- Na3WO4Cl (No. 129): HSE06 hybrid DFT average volume per atom 16.8 A^3/atom; vs expt.: volume = 16.83 Å³/atom (293 K, diffraction)
- CdZn(NH2)F3 (No. 36): HSE06 hybrid DFT average volume per atom 12.6 A^3/atom
- Hg4MgZnSe4Te2 (C222): revPBE0 average volume per atom 30.2 A^3/atom
- TaIr2Ga (I4/mmm): HSE12s average volume per atom 14.8 A^3/atom
- intermetallic BaAl4 (No. 139): DFT (PBEsol) average volume per atom 22.9 A^3/atom
- W17O47 (P2/m): HSE06 hybrid DFT average volume per atom 13.3 A^3/atom; vs expt.: volume = 13.41 Å³/atom (diffraction)
- 6H-B phase of Ba3NiSb2O9: r²SCAN+U average volume per atom 13.9 A^3/atom; vs expt.: volume = 14.15 Å³/atom (diffraction)
- intermetallic MgFeGa (No. 129): r2SCAN meta-GGA average volume per atom 16.0 A^3/atom
- intermetallic MoNi9Bi2 (No. 123): r2SCAN meta-GGA average volume per atom 13.1 A^3/atom
- Ba5Nb2Ta2O15 (P-3m1), random alloy: r2SCAN meta-GGA average volume per atom 14.4 A^3/atom
- Sc12Co5In (Immm): r2SCAN meta-GGA average volume per atom 19.5 A^3/atom
- Ac(CN2)I (No. 11): r2SCAN meta-GGA average volume per atom 20.2 A^3/atom
- intermetallic Sc2ZrCu3Al3 (No. 38): r2SCAN meta-GGA average volume per atom 16.5 A^3/atom
- LiAg2Ge (lithium silver germanide) (No. 225): r2SCAN meta-GGA average volume per atom 16.1 A^3/atom; vs expt.: volume = 15.82 Å³/atom (diffraction)
- Ba4Mn2ScSbO10F (No. 109): r2SCAN meta-GGA average volume per atom 14.4 A^3/atom
- Zr3MnAl3Si2 (zirconium manganese aluminum silicide) (No. 189): SevenNet-l3i5 (machine-learned potential) average volume per atom 16.9 A^3/atom